Simulation summary

Y2AgZn3Ga4 (space group P-4m2) by DFT-r2SCAN -> energy above the convex hull 42 meV atom⁻¹, E_coh 3.15 eV/atom, density of states at the Fermi level 0.32 per eV per atom, γ_bare 7.5 mJ/(mol K²), density 6.89 g/cc
Ca4ZnGa (space group P4/mmm) by DFT-r2SCAN -> energy above the convex hull 33 meV atom⁻¹, E_coh 2.37 eV/atom, density of states at the Fermi level 0.70 per eV per atom, γ_bare 9.90 mJ/(mol K²), density 2.71 g/cc
Bi2SbTe3 (space group P-3m1) by r²SCAN+rVV10 -> energy above the convex hull 56 meV atom⁻¹, E_coh 2.73 eV/atom, density of states at the Fermi level 0.019 per eV per atom, γ_bare 0.24 mJ/(mol K²), density 7.50 g/cc, formation enthalpy with spin-orbit coupling -0.135 eV/atom
Y3PdPt2In3 (space group P-62m) by DFT-r2SCAN -> energy above the convex hull 0.0 meV atom⁻¹, E_coh 4.96 eV/atom, density of states at the Fermi level 0.71 per eV per atom, γ_bare 15.03 mJ/(mol K²), density 9.44 g/cc, formation enthalpy with spin-orbit coupling -1.065 eV/atom
Ba5Si (space group C2/m) by DFT-r2SCAN -> energy above the convex hull 70 meV atom⁻¹, E_coh 2.63 eV/atom, density of states at the Fermi level 0.59 per eV per atom, γ_bare 8.40 mJ/(mol K²), density 3.60 g/cc
CaBe2Ge2-type LaIr2Si2 by DFT-r2SCAN -> energy above the convex hull 22 meV atom⁻¹, E_coh 6.61 eV/atom, density of states at the Fermi level 0.54 per eV per atom, γ_bare 6.30 mJ/(mol K²), density 10.93 g/cc, formation enthalpy with spin-orbit coupling -1.096 eV/atom; vs experimental value: Sommerfeld coefficient 8.1 mJ/(mol K²) (from the heat capacity, on a polycrystal)
Sr4MgIn2 (space group R-3m) by DFT-r2SCAN -> energy above the convex hull 50 meV atom⁻¹, E_coh 2.29 eV/atom, density of states at the Fermi level 0.81 per eV per atom, γ_bare 13.44 mJ/(mol K²), density 3.75 g/cc
SrSnGe (space group P6_3/mmc) by DFT-r2SCAN -> energy above the convex hull 49 meV atom⁻¹, E_coh 3.52 eV/atom, density of states at the Fermi level 0.13 per eV per atom, γ_bare 0.90 mJ/(mol K²), density 5.24 g/cc, formation enthalpy with spin-orbit coupling -0.539 eV/atom
Hf2ZrN (space group Pnna) by DFT-r2SCAN -> energy above the convex hull 9 meV atom⁻¹, E_coh 6.84 eV/atom, density of states at the Fermi level 0.40 per eV per atom, γ_bare 3.80 mJ/(mol K²), density 10.83 g/cc, formation enthalpy with spin-orbit coupling -1.041 eV/atom
Ti5Bi2 (space group C2/m) by DFT-r2SCAN -> energy above the convex hull 48 meV atom⁻¹, E_coh 4.16 eV/atom, density of states at the Fermi level 0.84 per eV per atom, γ_bare 13.93 mJ/(mol K²), density 8.19 g/cc, formation enthalpy with spin-orbit coupling -0.132 eV/atom
PdVS2 (space group P-6m2) by DFT-r2SCAN -> energy above the convex hull 100 meV atom⁻¹, E_coh 4.49 eV/atom, density of states at the Fermi level 0.59 per eV per atom, γ_bare 5.56 mJ/(mol K²), density 5.78 g/cc
Sc2RhZn16 (space group R3m) by DFT-r2SCAN -> energy above the convex hull 33 meV atom⁻¹, E_coh 2.21 eV/atom, density of states at the Fermi level 0.42 per eV per atom, γ_bare 18.8 mJ/(mol K²), density 7.29 g/cc
CrSnO2 (space group R-3m) by r²SCAN+U -> energy above the convex hull 95 meV atom⁻¹, density of states at the Fermi level 0.10 per eV per atom, γ_bare 0.92 mJ/(mol K²), density 6.33 g/cc, formation enthalpy with spin-orbit coupling -1.754 eV/atom
LuMn2Si2 (space group I4/mmm) by DFT-r2SCAN -> energy above the convex hull 0.0 meV atom⁻¹, E_coh 4.64 eV/atom, density of states at the Fermi level 0.37 per eV per atom, γ_bare 4.40 mJ/(mol K²), density 7.46 g/cc
Ag2NiBr6 (space group P21/c) by r²SCAN+U+rVV10 -> energy above the convex hull 46 meV atom⁻¹, density of states at the Fermi level 0.38 per eV per atom, γ_bare 8.10 mJ/(mol K²), density 5.34 g/cc
Ti2MoNi9 (space group P4/mmm) by DFT-r2SCAN -> energy above the convex hull 91 meV atom⁻¹, E_coh 4.98 eV/atom, density of states at the Fermi level 0.64 per eV per atom, γ_bare 18.0 mJ/(mol K²), density 8.64 g/cc
PtSbSe (space group Pmn21) by DFT-r2SCAN -> energy above the convex hull 42 meV atom⁻¹, E_coh 4.04 eV/atom, density of states at the Fermi level 0.51 per eV per atom, γ_bare 3.63 mJ/(mol K²), density 9.69 g/cc, formation enthalpy with spin-orbit coupling -0.428 eV/atom
La2RhPt3Ga4 (space group P-4m2) by DFT-r2SCAN -> energy above the convex hull 0.0 meV atom⁻¹, E_coh 5.22 eV/atom, density of states at the Fermi level 0.63 per eV per atom, γ_bare 14.7 mJ/(mol K²), density 10.73 g/cc, formation enthalpy with spin-orbit coupling -1.046 eV/atom
Zr2ZnSb (space group P2_1/m) by DFT-r2SCAN -> energy above the convex hull 85 meV atom⁻¹, E_coh 4.47 eV/atom, density of states at the Fermi level 0.49 per eV per atom, γ_bare 4.64 mJ/(mol K²), density 7.40 g/cc, formation enthalpy with spin-orbit coupling -0.618 eV/atom
Sc2CrMn3 (space group P6_3/mmc) by DFT-r2SCAN -> energy above the convex hull 7 meV atom⁻¹, E_coh 3.64 eV/atom, density of states at the Fermi level 0.92 per eV per atom, γ_bare 13.02 mJ/(mol K²), density 4.90 g/cc
La8PtAu2 (space group C2/m) by DFT-r2SCAN -> energy above the convex hull 38 meV atom⁻¹, E_coh 4.56 eV/atom, density of states at the Fermi level 0.82 per eV per atom, γ_bare 21.3 mJ/(mol K²), density 8.32 g/cc, formation enthalpy with spin-orbit coupling -0.570 eV/atom
Ba4PdIn3 (space group Pmm2) by DFT-r2SCAN -> energy above the convex hull 50 meV atom⁻¹, E_coh 2.96 eV/atom, density of states at the Fermi level 0.87 per eV per atom, γ_bare 16.48 mJ/(mol K²), density 5.31 g/cc
Nb2V3Mo6 (space group C2/m) by DFT-r2SCAN -> energy above the convex hull 60 meV atom⁻¹, E_coh 5.59 eV/atom, density of states at the Fermi level 0.62 per eV per atom, γ_bare 16.2 mJ/(mol K²), density 8.99 g/cc
LaYbZn2 (space group Fm-3m) by DFT-r2SCAN -> energy above the convex hull 0.0 meV atom⁻¹, E_coh 2.58 eV/atom, density of states at the Fermi level 0.83 per eV per atom, γ_bare 7.84 mJ/(mol K²), density 7.44 g/cc, formation enthalpy with spin-orbit coupling -0.362 eV/atom